Computed values

1. ordered WS1.5Se0.5 (space group P3m1, #156): PBE0@PBE calculated widest gap near the Fermi level 1.992 eV, calculated gap between filled and empty levels 1.992 eV
2. tin monocarbide (space group P3m1, #156), N_{C} center (site 1 of 5), x_N = 6.67%: HSE06+D3(BJ) calculated widest gap near the Fermi level 0.906 eV, calculated gap between filled and empty levels 0.000 eV
3. ordered Sc0.8Al0.2N (space group C2/m, #12): DFT-PBE calculated widest gap near the Fermi level 0.235 eV, calculated gap between filled and empty levels 0.235 eV
4. Zn6SSe5 (space group P1, #1): HSE06@PBE calculated widest gap near the Fermi level 2.518 eV, calculated gap between filled and empty levels 2.518 eV
5. ordered Cs0.5Rb0.5Cl0.5I0.5 (space group P4mm, #99), neutral Cl_{I} center, 32-atom simulation cell: HSE06@PBE calculated widest gap near the Fermi level 4.954 eV, calculated gap between filled and empty levels 4.954 eV
6. In6PAs5 (space group P3m1, #156), neutral V_{As} center (site 4 of 5), 36-atom simulation cell: DFT-HSE06 calculated widest gap near the Fermi level 0.256 eV, calculated gap between filled and empty levels 0.000 eV, largest spin moment on one atom 0.090 μB
7. Cd3Hg3Se2Te4 (space group P1), neutral Te vacancy (next to 3 Cd and 1 Hg), 24-atom cell: DFT (LDA) calculated widest gap near the Fermi level 0.205 eV
8. ordered CuGa0.5Al0.5O2 (space group P-3m1, #164): DFT-HSE06 calculated widest gap near the Fermi level 2.980 eV, calculated gap between filled and empty levels 2.980 eV; vs experiment: CuGa0.5Al0.5O2 (alloy, R-3m): band gap 2.84 eV (optical absorption)